{"compound": "LaCuAl", "space_group": "C2/m", "method": "r2SCAN meta-GGA", "colour CIELAB (L*)": 79, "colour CIELAB (a*)": 0.00, "colour CIELAB (b*)": 2, "colour CIELAB (C*)": 2}
{"compound": "Cu3NbTe3Se", "space_group": "R3m", "system": "electrons", "method": "r2SCAN with spin–orbit coupling", "remark": "The undoped crystal's own electrons and holes change the coefficient by 10 μV/K or more up to 10¹⁸ per cm³ at 900 K, and the second set's often at heavier doping and lower temperature too. Those values hang on the gap, and on giving electrons and holes the same relaxation time. r2SCAN usually makes a gap too narrow. HSE06 gives these bands a gap of 1.40 eV", "Seebeck coefficient at 900 K (doping 1e+18 per cm³) [μV/K]": -492, "Seebeck coefficient at 900 K (doping 1e+19 per cm³) [μV/K]": -535, "Seebeck coefficient at 900 K (doping 1e+20 per cm³) [μV/K]": -341, "Seebeck coefficient at 900 K (doping 1e+21 per cm³) [μV/K]": -152}
{"compound": "Ca2MnPt2", "space_group": "Immm", "method": "r2SCAN meta-GGA", "nearest neighbours (Mn–Pt) [Å]": 2.61, "nearest neighbours (Ca–Pt) [Å]": 3.04}
{"compound": "Bi3Se4", "space_group": "R-3m", "method": "r2SCAN+rVV10", "mean interband ε2 from 800 to 2500 nm": 16}
{"compound": "Hf2PdP2", "space_group": "P63/mmc", "system": "(11-20) surface, 7.8 Å thick film", "method": "TASK", "work function [eV]": 3.91}
{"compound": "Sc7Pt2S2", "space_group": "Imm2", "system": "(001) surface", "method": "r2SCAN meta-GGA", "surface energy [J/m2]": 1.08}
{"compound": "ZnAl3GeN5", "space_group": "P21", "method": "r2SCAN meta-GGA", "volume [Å³/atom]": 10.8}
{"compound": "V dissolved in Ag", "method": "r2SCAN meta-GGA", "slope of the stacking-fault energy [mJ/m² per at.%]": 0.763, "stacking-fault energy of the pure metal [mJ/m²]": 18.212, "volume added per dissolved atom [Å³]": -0.747}
{"compound": "L12 VPd3", "method": "SevenNet-l3i5 (machine-learned potential)", "shear modulus (Hill average) [GPa]": 66.15, "Young's modulus (Hill average) [GPa]": 176.6, "elastic constant C11 [GPa]": 234.0, "elastic constant C12 [GPa]": 150.7, "elastic constant C44 [GPa]": 90.20, "Poisson's ratio (Hill average)": 0.335, "lab value": "VPd3 (I4/mmm): shear modulus 75.5 GPa (ultrasonic sound velocities at 10 MHz)"}
{"compound": "IrBi4", "space_group": "I41/a", "method": "r2SCAN+rVV10", "volume [Å³/atom]": 28.1, "lab value": "IrBi4 (R-3m): volume 31.76 Å³/atom (293 K, diffraction)"}
{"compound": "Y4SiTeSe2", "space_group": "P2/m", "method": "r2SCAN+rVV10", "elastic constant (C44) [GPa]": 61.9, "elastic constant (C55) [GPa]": 59.6, "elastic constant (C66) [GPa]": 48.7, "elastic constant (C15) [GPa]": -19.7, "elastic constant (C25) [GPa]": 20.8, "elastic constant (C35) [GPa]": 2.6}
{"compound": "HfCrGe", "space_group": "P-62m", "method": "r2SCAN meta-GGA", "states at Fermi level with spin-orbit coupling [per eV per atom]": 0.46}
{"compound": "MoCu3", "space_group": "P4/mmm", "method": "HSE06 hybrid DFT", "computed band gap [eV]": 0.00}
{"compound": "NdAgCl4", "space_group": "P4/nbm", "method": "r2SCAN+rVV10", "remark": "4f moments left out", "net magnetic moment [μB/atom]": 0.00}
{"compound": "ε-InSe", "system": "neutral V(In) center, 2h site at (1/3, 2/3, 0.42), In-rich conditions", "method": "r2SCAN+rVV10", "unrelaxed formation energy [eV]": 3.96}
{"compound": "CaIn4Bi2", "space_group": "C2/m", "method": "PET-OMAD-S (machine-learned potential)", "remark": "without LO-TO splitting", "highest zone-center phonon frequency [cm-1]": 152}